Simulation summary

Bi₂NiO₆ (Pnnm) by r²SCAN+U shifted to the HSE06 gap → calculated optical absorption onset relative to Eg 0.25 eV, energy at which direct absorption first reaches 10 per micrometre 0.95 eV, coefficient of direct absorption for 589 nm light 12 per μm, theoretical maximum power conversion efficiency of a 0.5 μm thick solar cell from direct absorption 17.5 %
Ba3ZrF10 (Cmcm) by r2SCAN → average frequency weighted by the Ba partial VDOS 102 cm^-1, average frequency weighted by the Zr partial VDOS 250 cm^-1, average frequency weighted by the F partial VDOS 265 cm^-1
PtNiAg₂Al₆ (Amm2) by AM05 (remark: doubtful: it includes the strain energy of another functional's geometry) → formation enthalpy -0.30 eV/atom
In(SeO₃)(OH) (P1̄) by r2SCAN → In rms displacement from equilibrium along a, ⟨u_a²⟩^(1/2), at 298 K 0.091 angstrom, square root of the b-axis mean-square displacement of In at 298 K 0.090 angstrom, rms vibrational amplitude of indium in the c direction at 298 K 0.091 angstrom, H rms displacement from equilibrium along a, ⟨u_a²⟩^(1/2), at 298 K 0.130 angstrom, square root of the b-axis mean-square displacement of H at 298 K 0.244 angstrom, rms vibrational amplitude of hydrogen in the c direction at 298 K 0.229 angstrom
BiRhF₆ (R3̄), silicon on the bismuth site, 1/4 substitution by MS-B86bl (remark: doubtful: it includes the strain energy of another functional's geometry) → substitution energy E_sub -1.06 eV
RbKTa2O6 (Fm-3m) by PBEsol → calculated minimum direct band gap 2.17 eV
Ca₂Mg₃Zn₄ (C2/m) by r2SCAN → σ_abs/V for a small spherical nanoparticle in water at λ = 400–700 nm 18 μm²/μm³, σ_abs/V for a small spherical nanoparticle in water at λ = 700–1350 nm 2.7 μm²/μm³
TaGe₂ on AlN (0001) by r2SCAN → γ_int 2.44 J/m^2
Mn2SiO3(OH)2·H2O (Pca21) by r²SCAN+U+rVV10 → formation enthalpy -1.87 eV/atom
Ag2Zn3Al (C2/m) by r2SCAN → mean Bader basin volume V_Bader of Ag 18.5 Å3, mean Bader basin volume V_Bader of Zn 15.5 Å3, mean Bader basin volume V_Bader of Al 13.1 Å3
CuHgH₂F₆ (P2₁/c) by HSE06 → calculated minimum direct band gap 4.32 eV, calculated electronic band gap Eg with SOC included 4.16 eV
BaRhAl₄Si₂ (P4/mmm) by r2SCAN → Ba 5d PDOS at EF (states/eV/Ba atom) 0.18, Rh 4d PDOS at EF (states/eV/Rh atom) 0.13, Al 3p PDOS at EF (states/eV/Al atom) 0.23, Si 3p PDOS at EF (states/eV/Si atom) 0.19
BaYON (Pca21) by r2SCAN → elastic constant C44 38.4 GPa, elastic constant C55 46.2 GPa, elastic constant C66 12.4 GPa
CrSb₂ (chromium diantimonide) (C2/c) by r2SCAN → magnitude of the Sb quadrupole coupling constant 374 MHz, highest pure quadrupole resonance frequency of antimony 101 MHz
Li₄MnTiO₆ (C2) by r²SCAN+U → per-atom electron population of the occupied Mn(3d) states 4.8, centroid of the occupied Mn 3d PDOS (E_VBM = 0) -3.53 eV, per-atom electron population of the occupied Ti(3d) states 1.9, centroid of the occupied Ti 3d PDOS (E_VBM = 0) -3.08 eV, per-atom electron population of the occupied O(2p) states 5.1, centroid of the occupied O 2p PDOS (E_VBM = 0) -2.19 eV
NbV₃Mn₄ (Pmmm) by r2SCAN → absorptive part of the interband relative permittivity at 0.5 eV 52, absorptive part of the interband relative permittivity at 0.75 eV 34, absorptive part of the interband relative permittivity at 1 eV 26, absorptive part of the interband relative permittivity at 1.25 eV 18, absorptive part of the interband relative permittivity at 1.5 eV 18, absorptive part of the interband relative permittivity at 2 eV 19
SrPd₂Zn₃ (P6/mmm) by r2SCAN → λ at the reflectance dip 410 nm, reflectance at the dip minimum 38 %
CuZn₂AlS₄ (I4̄2m), sulfur vacancy by r²SCAN with HSE06 band edges → ZPL energy for electron capture by the +2 charge state 1.88 eV, relaxation energy E_rel (electron capture, initial charge +2) 1.20 eV, mean phonon energy of the q → q − 1 electron-capture transition with q = +2 15 meV, lower limit of the Huang-Rhys parameter for electron capture at q = +2 82.2, classical CC-diagram barrier to nonradiative electron trapping by a defect of charge +2 0.10 eV, vertical emission energy for radiative electron capture by the +2 state 0.69 eV
Cs3HgCl5 (Pnma), (011) surface, ending in Cl over Cl and Hg, from the bulk band edges by r²SCAN+rVV10 → surface ionization potential 7.09 eV
HoCuSi (0001) (P6₃/mmc), outermost layer a half layer of Ho, subsurface CuSi by r2SCAN → change in distance of the outermost Ho atoms from the slab midplane on relaxation -0.31 angstrom
chalcopyrite ZnSiAs2 (I-42d), Al on Si's site by r²SCAN with HSE06 band edges → charge-state transition level (0/-) referenced to the VBM 0.03 eV, charge-state transition level (0/-) under the CBM 1.74 eV
ScMg₂Rh (I4/mmm) by r2SCAN → elastic constant C11 120 GPa, elastic constant C12 64.1 GPa, elastic constant C13 51.2 GPa, elastic constant C33 69.8 GPa, elastic constant C44 56.8 GPa, elastic constant C66 62.6 GPa
K₂S₂O₇ (potassium pyrosulphate) (C2/c) by r2SCAN → electric field gradient Vzz at K 1.29 ×10²¹ V/m², EFG asymmetry parameter η at the K site 0.88, magnitude of the K quadrupole coupling constant 1.89 MHz, highest pure quadrupole resonance frequency of potassium 1.06 MHz, electric field gradient Vzz at S 7.90 ×10²¹ V/m², EFG asymmetry parameter η at the S site 0.11
RbTl₂TiI₆ (P1) by r²SCAN+U+rVV10 → hull distance 59 meV/atom, crystallographic density Dx 4.97 g/cm³, formation energy E_f calculated with spin–orbit coupling (SOC) -0.903 eV/atom
ZrN (P63/mmc) by r²SCAN+rVV10 → spectral width of the transparent region above the lowest plasmon frequency 0.00 eV, spectral width of the hyperbolic region 0.00 eV, metric chroma (C*) 8, L* colour parameter 84, a* (redness/greenness) 2, yellowness (b*) 8
LiYPdSn (F4̄3m) by PBEsol (remark: doubtful) → average high-frequency dielectric constant 21.00, n_avg (long-wavelength limit, mean over directions) 4.583
BaSeF₆ (R3̄m) by r2SCAN → electric field gradient Vzz at Ba 10.5 ×10²¹ V/m², EFG asymmetry parameter η at the Ba site 0.00, magnitude of the Ba quadrupole coupling constant 59.9 MHz, highest pure quadrupole resonance frequency of barium 30.0 MHz, electric field gradient Vzz at Se -0.38 ×10²¹ V/m², EFG asymmetry parameter η at the Se site 0.00
ErTiSi (P4/nmm) by PBEsol → unit-cell parameter a 3.983 angstrom, lattice constant c 7.528 angstrom, crystallographic density Dx 6.765 g/cm³, average distance from each atom to its closest neighbor 2.751 angstrom, shortest Si nearest-neighbour distance 2.662 angstrom, maximum distance from Si to its first-shell neighbors 3.195 angstrom [observed: a = 4.003 Å (powder X-ray diffraction)]
ZrFeCo (Imma) by r2SCAN (remark: metallic, and in good metals electrons carry most of the heat) → K/G 2.15, longitudinal sound velocity 5.47 km s⁻¹, speed of sound (transverse waves) 2.93 km s⁻¹, average acoustic velocity 3.27 km s⁻¹, Debye temperature θD 400 K, lower limit of lattice thermal conductivity 1.1 W m-1 K-1
Y₂CuP₂O (C2/m), at a temperature of 600 K by r2SCAN → a-axis κph within one 100 nm crystallite 1.2 W m-1 K-1, grain-interior phonon thermal conductivity parallel to b at 100 nm grain size 1.8 W m-1 K-1, lattice thermal conductivity κL of an individual 100 nm crystallite along the c axis 1.2 W m-1 K-1
Mn₄CoPtNi₄ (P4/m) by LDA (remark: not the ground state; doubtful) → cell volume per atom 10.8 Å³/atom
monoclinic HfO2 (P21/c), F on O's site next to S on O's site by r2SCAN (remark: F_O–S_O(+7) is lower with its parts further apart; F_O–S_O(+7) may not be converged; F_O–S_O(+5) may not be converged; a level of F_O–S_O may be missing) → charge-state transition level (7+/5+) referenced to the VBM 0.01 eV